Calculated properties

We ran r²SCAN on SrZn2(AsO4)2 in P2_1/c and found that its elastic constant (C46) is -6.1 GPa.
When AgRhS2 in R3m is calculated with r²SCAN, the elastic constant (C11) is 146 GPa, the elastic constant (C12) is 66.3 GPa, the elastic constant (C13) is 74.3 GPa, the elastic constant (C33) is 158 GPa, the elastic constant (C44) is 17.4 GPa and the elastic constant (C14) is 3.4 GPa.
When Sc2HfZr2 in Cmcm is calculated with r²SCAN, the elastic constant (C44) is 44.9 GPa, the elastic constant (C55) is 48.3 GPa and the elastic constant (C66) is 45.2 GPa.
We ran r²SCAN on Al2CO in Pna2_1 and found that its elastic constant (C44) is 87.4 GPa, its elastic constant (C55) is 93.7 GPa and its elastic constant (C66) is 77.9 GPa.
When SrYCuTeSe2 in Cmcm is calculated with r2SCAN+rVV10 (remark: elastically unstable), the elastic constant (C11) is 117 GPa, the elastic constant (C12) is 30.5 GPa, the elastic constant (C13) is 14.5 GPa, the elastic constant (C22) is 62.9 GPa, the elastic constant (C23) is 24.6 GPa and the elastic constant (C33) is 87.1 GPa.
We ran r²SCAN on Ca11Mn2N10 in Cm and found that its elastic constant (C44) is 23.5 GPa, its elastic constant (C55) is 20.5 GPa, its elastic constant (C66) is 29.8 GPa, its elastic constant (C15) is -8.0 GPa, its elastic constant (C25) is -4.8 GPa and its elastic constant (C35) is -3.8 GPa.
When MnScF7 in P21 is calculated with r2SCAN+U and HSE06, the elastic constant (C11) is 81.2 GPa, the elastic constant (C12) is 26.5 GPa, the elastic constant (C13) is 25.4 GPa, the elastic constant (C22) is 99.8 GPa, the elastic constant (C23) is 27.9 GPa and the elastic constant (C33) is 139 GPa.
When 1T-PtSe2 in P-3m1 is calculated with r2SCAN+rVV10, the elastic constant (C11) is 181 GPa, the elastic constant (C12) is 57.6 GPa, the elastic constant (C13) is 30.6 GPa, the elastic constant (C33) is 22.7 GPa, the elastic constant (C44) is 26.2 GPa and the elastic constant (C14) is -17.1 GPa. As measured, PtSe2 (layered, P-3m1) has a C33 of 31.8 GPa (film, low-frequency Raman and coherent phonon spectroscopy).
We ran r²SCAN on CrZr2S4 in C2/m and found that its elastic constant (C46) is -14.7 GPa.
When CoPt2Ge4 in C2/m is calculated with r²SCAN, the elastic constant (C44) is 78.5 GPa, the elastic constant (C55) is 92.7 GPa, the elastic constant (C66) is 83.1 GPa, the elastic constant (C15) is -39.4 GPa, the elastic constant (C25) is 12.2 GPa and the elastic constant (C35) is -4.8 GPa.
We ran r2SCAN+rVV10 and r2SCAN on Ag2GaAlTe4 in I-4 and found that its elastic constant (C16) is 0.1 GPa.
We ran r2SCAN+U on K2Co(SeO4)2·6H2O in P21/c and found that its elastic constant (C46) is -0.2 GPa.